LaInTeO₆ in P312, trigonal; r2SCAN meta-GGA; mean Bader charge (La) 2.31 e; mean Bader charge (In) 1.98 e; mean Bader charge (Te) 3.43 e; mean Bader charge (O) -1.29 e
SrCu₂Sn₂ in C2/m, monoclinic, uniaxially strained by -1% along [001]; r2SCAN meta-GGA; lattice constant a 11.30 Å; lattice constant b 4.332 Å; lattice constant c 4.787 Å; density 6.741 g/cm³; mean distance to the nearest neighbour 2.710 Å; shortest distance from Sr to its first shell of neighbours 3.186 Å; vs measured: SrCu2Sn2 (C2/m): a = 11.197, b = 4.322, c = 4.859 Å (single crystal, diffraction, on the paper's own axes)
HgCd₂SeS₂ in Cmc2₁, orthorhombic; r2SCAN + spin-orbit coupling (remark: The undoped crystal's own electrons and holes change the coefficient by 10 μV/K or more up to 10¹⁸ per cm³ at 900 K, and the second set's often at heavier doping and lower temperature too. Those values hang on the gap, and on giving electrons and holes the same relaxation time. r2SCAN usually makes a gap too narrow. HSE06 gives these bands a gap of 1.34 eV); undoped conductivity over relaxation time (600 K) 0.0014 ×10¹⁸ per Ω m s; undoped conductivity over relaxation time (900 K) 0.039 ×10¹⁸ per Ω m s
MgB2GeN4 in I-42m, -2.4% uniaxial strain along [100]; DFT (PBEsol); lowest optical phonon at the zone centre (negative if imaginary) 313.1 cm⁻¹; mean electronic relative permittivity 5.439; long-wavelength refractive index (mean over directions) 2.332
NiPdPtIn in F-43m; r2SCAN + spin-orbit coupling; orbital moments (spins along [1 −1 1], Pd) 0.011 μB; orbital moments (spins along [1 −1 1], Pt) 0.030 μB; orbital moments (spins along [110], Ni) 0.053 μB; orbital moments (spins along [110], Pd) 0.001 μB; orbital moments (spins along [110], Pt) 0.012 μB
Ba₂SrCl₆ in P6̄2m, hexagonal, [11̄00]–[0001] shear strain: +3%; DFT (PBEsol); static dielectric constant 10.3
HoAsS in Pnma, orthorhombic, absolute temperature 600 K; r2SCAN meta-GGA (remark: metallic, and in good metals electrons carry most of the heat; the lattice part leaves out scattering by electrons, so may be too high); lattice thermal conductivity (a) 2.0 W/(m K); lattice thermal conductivity (b) 5.3 W/(m K); lattice thermal conductivity (c) 4.9 W/(m K)
Ba₉SrTi₁₀O₃₀ in P4, tetragonal; r2SCANh; formation energy -3.43 eV per atom
YOBr on BiOI; r2SCAN+rVV10; binding energy 10.5 meV/Å²; spacing 3.69 Å; interface dipole 0.0509 eV
cubic GaSb(110)/cubic CdSe(110) heterojunction; r2SCAN+rVV10; valence offset (film less substrate) 1.33 eV
TiNi₃Zn₂ in P4/mmm, tetragonal; DFT (PBEsol); resistivity times mean free path, ρλ (along c) 11.30 10⁻¹⁶ Ω m²
SrSn2Bi in P4/mmm; r2SCAN+rVV10; shear modulus 18.1 GPa; Young's modulus 48.1 GPa; Poisson ratio 0.33; density 7.55 g/cm³; hydrostatic bulk modulus 46.1 GPa; universal anisotropy index 0.64
V3B7O13I in F-43c, temperature: 300; Boltzmann equation in r2SCAN+U (remark: without scattering by spins); mean lattice thermal conductivity in r2SCAN+U at 300 K 3.29 W/(m K); lattice thermal conductivity in its worst direction at 300 K by the Boltzmann equation in r2SCAN+U 3.29 W/(m K); ratio of the best direction's lattice thermal conductivity to the worst's at 300 K by the Boltzmann equation in r2SCAN+U 1.00
Ca₃MgO₄ in Cmmm, orthorhombic, lithium-for-magnesium substitution; r2SCAN with HSE06 band edges (remark: further charges may be stable); emission width at 300 K (electron capture at charge 0) 0.64 eV
BaZnSnS₄ in Fdd2, orthorhombic, lanthanum-for-barium substitution, 8a site (0, 0, 0.0), most favorable growth conditions for the defect; r2SCAN+rVV10 with HSE06 band edges; formation energy with Fermi level at valence band top (charge +1) -1.26 eV; formation energy with Fermi level at valence band top (charge -1) 3.73 eV
Ga₂Te₅ in Cmc2₁, orthorhombic; r2SCAN+rVV10 and r2SCAN; strongest infrared line 53 cm-1; strongest infrared line's intensity 838 km/mol; total infrared intensity 1637 km/mol; highest polar longitudinal frequency 250 cm-1
ZrNb₂B₄ in Immm, orthorhombic; r2SCAN meta-GGA; volume 10.9 Å³ per atom
Sc₂Te₃ in P2₁/m, monoclinic, absolute temperature 300 K; r2SCAN+rVV10; frequency below which heat is carried in 100 nm grains (50%) 47 cm-1; frequency below which heat is carried in 100 nm grains (90%) 108 cm-1
Y3CrAl3Ge2 in P-62m; r2SCAN meta-GGA; field gradient Vzz (Y) -2.08 ×10²¹ V/m²; field gradient's asymmetry (Y) 0.76; field gradient Vzz (Cr) -2.32 ×10²¹ V/m²; field gradient's asymmetry (Cr) 0.00; quadrupole coupling size (Cr) 8.41 MHz; highest NQR line (Cr) 4.21 MHz
Ba₂PdGe₂ in C2/m, monoclinic; r2SCAN meta-GGA; mean interband ε2 from 800 to 2500 nm 20
Pd₂InSe₃ in P3̄m1, trigonal; r2SCAN meta-GGA; formation energy -0.46 eV per atom
Cd4ZnTe5 in R3m; r2SCAN+rVV10; electrons per atom (filled shells, Cd 4d) 10; band centre from the valence band top (filled shells, Cd 4d) -8.37 eV; electrons per atom (filled shells, Zn 3d) 10; band centre from the valence band top (filled shells, Zn 3d) -6.85 eV; electrons per atom (filled shells, Te 5s) 1.9; band centre from the valence band top (filled shells, Te 5s) -10.88 eV
YRh₄Si₂ in Pnma, orthorhombic, (001) surface, terminated by 2 Rh over Y; r2SCAN meta-GGA; work function 3.99 eV
K₂SrCdSb₂ in Pmc2₁, orthorhombic; r2SCAN+rVV10; elastic constant (C44) 15.5 GPa; elastic constant (C55) 21.9 GPa; elastic constant (C66) 12.6 GPa